- In2TeSe2 (space group Cc): r2SCAN+rVV10 average volume per atom 31.5 Å³ per atom
- chalcopyrite BeCN$_{2}$: r2SCAN+rVV10 average volume per atom 6.1 Å³ per atom
- cubic double perovskite Cl$_{6}$Cs$_{2}$InK: r2SCAN+rVV10 average volume per atom 32.0 Å³ per atom
- HfN$_{2}$W (space group P$\bar{6}$, hexagonal): r²SCAN average volume per atom 11.5 Å³ per atom
- GeB4O7 (space group Pmn21): r²SCAN average volume per atom 8.3 Å³ per atom
- wurtzite beryllium telluride: PBE+D3(BJ) average volume per atom 21.8 Å³ per atom
- rock-salt calcium selenide: MACE-MPA-0 (machine-learned potential) average volume per atom 26.7 Å³ per atom
- tantalum dioxide (space group C222$_{1}$, orthorhombic): r2SCAN+rVV10 average volume per atom 11.7 Å³ per atom [expt.: TaO2 (I41/a): volume 11.31 Å³/atom (diffraction)]
- Ta3Ni4Be2Si2 (space group Immm): PBE average volume per atom 12.5 Å³ per atom
- B3 zinc(II) oxide, under an applied pressure of 4 GPa: LDA average volume per atom 11.1 Å³ per atom [expt.: ZnO (P63mc) at ambient pressure: volume 11.80 Å³/atom (diffraction)]
- AlHS$_{2}$ (space group P2$_{1}$, monoclinic): r²SCAN average volume per atom 20.1 Å³ per atom
- Heusler GeLiPd$_{2}$ (space group Fm$\bar{3}$m, cubic): r²SCAN average volume per atom 13.7 Å³ per atom
- zirconium titanate (space group I$\bar{4}$m2, tetragonal): r²SCAN average volume per atom 12.9 Å³ per atom
- GaGeHSr (space group P3m1, trigonal), (0001) biaxial strain, ε = +1%: MS2 average volume per atom 19.4 Å³ per atom
- B$_{2}$NP (space group P3m1, trigonal), (0001) biaxial strain, ε = +0.75%: PBEsol average volume per atom 8.8 Å³ per atom
- AsBaCo$_{2}$Ge (space group I4mm, tetragonal): r²SCAN average volume per atom 19.9 Å³ per atom
- Ge$_{2}$Ru$_{2}$Sm (space group I4/mmm, tetragonal): PBE average volume per atom 18.3 Å³ per atom [expt.: volume 17.88 Å³/atom (diffraction)]
- CaCdPt$_{2}$ (space group I4/mmm, tetragonal): r²SCAN average volume per atom 18.5 Å³ per atom
- TaNbMo2 (space group P2/m): optB86b-vdW average volume per atom 16.6 Å³ per atom
- C$_{3}$Nb$_{4}$S (space group P$\bar{6}$m2, hexagonal): r²SCAN average volume per atom 12.6 Å³ per atom
- metaboric acid (space group P2$_{1}$2$_{1}$2$_{1}$, orthorhombic): r2SCAN+rVV10 average volume per atom 6.9 Å³ per atom [expt.: HBO2 (P21/c): volume 8.87 Å³/atom (diffraction)]
- γ-titanium aluminide (space group P4/mmm, tetragonal), (001) biaxial strain, ε = -3%: r²SCAN average volume per atom 15.6 Å³ per atom
- OsIr3B (space group P3m1): r²SCAN average volume per atom 12.7 Å³ per atom
- lead tetrafluoride (space group I4$_{1}$/a, tetragonal): PBE average volume per atom 14.2 Å³ per atom [expt.: PbF4 (I4/mmm): volume 14.48 Å³/atom (diffraction)]
- F$_{4}$KMo (space group Cmcm, orthorhombic): r2SCAN+U average volume per atom 17.0 Å³ per atom
- As$_{4}$BGa$_{2}$In (space group P3m1, trigonal): PET-OMat-S (machine-learned potential) average volume per atom 22.6 Å³ per atom
- BSe$_{3}$Tl (space group Cc, monoclinic): HSEsol average volume per atom 23.9 Å³ per atom [expt.: volume 24.00 Å³/atom (diffraction)]
- AlSb (space group F-43m), -3% biaxial strain in the (110) plane: PBEsol average volume per atom 28.0 Å³ per atom [expt.: unstrained AlSb (F-43m): volume 28.86 Å³/atom (diffraction)]
- BiLiSn (space group F$\bar{4}$3m, cubic): r²SCAN average volume per atom 25.8 Å³ per atom
- AgCuNiSn (space group Pmn2$_{1}$, orthorhombic): PBE average volume per atom 15.5 Å³ per atom
- Na2PtH4 (space group I4/mmm), +1% biaxial strain in the (001) plane: r²SCAN average volume per atom 13.0 Å³ per atom [expt.: unstrained Na2PtH4 (I4/mmm): volume 13.49 Å³/atom (diffraction)]
- S$_{3}$Sr$_{4}$Te (space group Pm$\bar{3}$m, cubic): PBEsol average volume per atom 29.3 Å³ per atom